Calculated properties

formula & space group & system & theory & remark & result & measured \\
\hline
Ag(111)/BP(110) & - & - & r2SCAN+rVV10 with HSE06 band edges & - & n-type barrier height 1.26 eV & - \\
Rb2SnBi & Pbcm & - & r2SCAN+rVV10 & - & worst-axis ρ$_{0λ}$ 522 ×10⁻¹⁶ Ω m² & - \\
Ni2In-type MnPtGa & - & - & r2SCAN & - & atomic volume 15.1 Å³/atom & volume 15.08 Å³/atom (diffraction) \\
NiPbO$_3$ & R$\bar{3}$, No. 148 & - & r2SCAN & - & lowest q = 0 optical phonon frequency ν$_{opt}$ (minus sign if imaginary) 86.44 cm⁻¹ & - \\
LaPS$_4$ & I4$_1$/acd, No. 142 & $\mathrm{Ca_{La}}$, at (0, 0.25, 0.38), Wyckoff 8a & HSE06 & - & (+1/0) thermodynamic transition level above the valence band edge 0.47 eV; (+1/0) thermodynamic transition level below the conduction band edge 3.06 eV; (0/−1) thermodynamic transition level above the valence band edge 0.52 eV; (0/−1) thermodynamic transition level below the conduction band edge 3.01 eV & - \\
GaAgGeSeS3 & No. 1 & - & r2SCAN & without LO-TO splitting & top zone-centre optical mode 382 cm⁻¹ & - \\
BiFe(SeO3)3 & P212121 & - & r2SCAN+U & - & principal EFG component V$_{zz}$ at the Bi site -27.7 ×10²¹ V/m²; (V$_{xx}$ − V$_{yy}$)/V$_{zz}$ at the Bi site 0.41; unsigned quadrupole coupling constant (QCC) of Bi 282 MHz; max. NQR freq. (Bi) 46.4 MHz; principal EFG component V$_{zz}$ at the Fe site -3.26 ×10²¹ V/m²; (V$_{xx}$ − V$_{yy}$)/V$_{zz}$ at the Fe site 0.06 & - \\
MgNi4Sn5 & C2/m & - & r2SCAN & - & real permittivity ε′ at 633 nm -6.3; imaginary permittivity ε″ at 633 nm 21 & - \\
BiSbSe$_2$Te & P2$_1$/m, No. 11 & at a pressure of 3 GPa & HSE12s & - & calculated minimum direct band gap 0.683 eV & BiSbSe2Te (alloy, R-3m) at ambient pressure: band gap 0.26 eV (5 K, onset of infrared transmittance) \\
Cd4Zn3S6Se & R3m & -0.5% biaxial strain in the (0001) plane & SevenNet-l3i5 (machine-learned potential) & without LO-TO splitting & top zone-centre optical mode 310 cm⁻¹ & - \\
CaCuIn$_2$ & Cmcm, No. 63 & - & r2SCAN & - & bulk modulus B 58 GPa & - \\
Sc$_2$CuAl$_8$ & P4/mmm, No. 123 & - & r2SCAN & - & Im ε$_{inter}$ at ħω = 0.5 eV 52; Im ε$_{inter}$ at ħω = 0.75 eV 42; Im ε$_{inter}$ at ħω = 1 eV 26; Im ε$_{inter}$ at ħω = 1.25 eV 19; Im ε$_{inter}$ at ħω = 1.5 eV 25; Im ε$_{inter}$ at ħω = 2 eV 25 & - \\
C$_4$H$_{20}$B$_{20}$Te$_4$ & P$\bar{1}$, No. 2 & - & r2SCAN+rVV10 & - & n-type DOS effective mass 2.5 m_e; effective density of states in the conduction band at 300 K 9.7e+19 cm^-3; CB1–CB2 separation 0.17 eV; m$_h$* 4.0 m_e; m$_{dh}$* 4.2 m_e; effective density of states in the valence band at 300 K 2.2e+20 cm^-3 & - \\
Ag2ZnO4 & I41/a & holes & HSE06+SOC & - & Seebeck coefficient α for a doping density of 1e+18/cm³ at 600 K 791 uV/K; Seebeck coefficient α for a doping density of 1e+19/cm³ at 600 K 592 uV/K; Seebeck coefficient α for a doping density of 1e+20/cm³ at 600 K 394 uV/K; Seebeck coefficient α for a doping density of 1e+21/cm³ at 600 K 195 uV/K & - \\
Sr$_2$Pt$_7$O$_{18}$ & P$\bar{1}$, No. 2 & - & HSE06 & - & calculated direct band gap 0.68 eV & - \\
NbRh$_5$ & Cmmm, No. 65 & - & r2SCAN & - & formation energy from the elements -0.38 eV per atom & - \\
Ag$_2$Cr$_3$TaS$_8$ & Pmna, No. 53 & - & r2SCAN & - & average Bader charge of Ag 0.48 e; average Bader charge of Cr 1.41 e; average Bader charge of Ta 2.25 e; average Bader charge of S -0.93 e & - \\
fcc Pu & - & - & r2SCAN & - & Pu 6d orbital occupancy per atom 2.1; plutonium 6d band centre (filled states only, Fermi level at zero) -1.60 eV; Pu 5f orbital occupancy per atom 5.4; plutonium 5f band centre (filled states only, Fermi level at zero) -1.00 eV & - \\
La$_2$WMoO$_6$ & P2$_1$/c, No. 14 & - & r2SCAN+U & - & atomic volume 13.5 Å³/atom & - \\
C11H10N2O5 & P-1 & - & r2SCAN+rVV10 & - & atomic volume 9.2 Å³/atom & - \\
CsYSe$_4$ & P4/nbm, No. 125 & - & r2SCAN+rVV10 & - & average self-force constant of Cs 30 N/m; average self-force constant of Y 122 N/m; average self-force constant of Se 106 N/m & - \\
ZrTiB$_4$ & P6/mmm, No. 191 & - & r2SCAN & - & atomic volume 9.4 Å³/atom & - \\
MgSnO$_3$ & R3c, No. 161 & Mg and Sn on each other's sites, charge: 0 & r2SCAN & - & ΔE for site exchange of a nearby atom pair 0.81 eV & - \\
cubic Si$_3$N$_4$ & - & $\mathrm{As_{Si}}$, Wyck. 8a, frac. coords. 0.12 0.12 0.12, most defect-favoring growth limit & r2SCAN with HSE06 band edges & further charges may be stable & defect formation energy E^f for a mid-gap Fermi level 2.92 eV & - \\